Simulation summary

rVV10 gives a sheet of Mg2SeI2 [P-3m1] (2 layers) a cleavage energy of 0.3 J/m².
r2SCAN+rVV10 gives SbBO3 [P2_1/c] a mean on site force constant (Sb) of 295 N/m, a mean on site force constant (B) of 602 N/m and a mean on site force constant (O) of 320 N/m.
r2SCAN predicts that Hf3GaC [Cmcm] has a mean interband ε2 from 800 to 2500 nm of 16.
r2SCAN+rVV10 gives MnAl2Po4 [I-42m] an electron density of states mass of 0.12 m_e, an effective density of conduction states at 300 K of 1.1e+18 per cm³, a distance to the next conduction band of its spin of 0.26 eV, a hole mass of 0.68 m_e, a hole density of states mass of 4.9 m_e and an effective density of valence states at 300 K of 2.8e+20 per cm³.
HSE06 gives CaTiO3 (calcium titanium oxide) [R-3c] a theoretical least direct gap of 3.89 eV and a theoretical band gap with spin-orbit coupling of 3.88 eV. Experiment gives CaTiO3 (orthorhombic perovskite, Pnma) a smallest direct gap of 3.5 eV (Gamma-Gamma, approximate). Experiment gives CaTiO3 (orthorhombic, Pnma) a band gap of 3.6 eV.
PBEsol+DMFT gives intermetallic RuAl2 [I4/mmm] (ε_biax = -0.75% in the (100) plane) a theoretical band gap of 0.0 eV. Experiment gives unstrained RuAl2 (Fddd) a band gap of 0.3 eV (polycrystal, 95% dense, Arrhenius fit of resistivity above 500 K).
r2SCAN+rVV10 predicts that RbPbBr2Cl [I4/mcm] has a band centre from the valence band top (filled shells, Br 4p) of -2.36 eV, an electrons per atom (filled shells, Cl 3p) of 5.6 and a band centre from the valence band top (filled shells, Cl 3p) of -2.67 eV.
PET-OMat-S (machine-learned potential) predicts that intermetallic Cr3Ni5 [Cmmm] has a lowest optical phonon at the zone centre (negative if imaginary) of 142.0 cm⁻¹.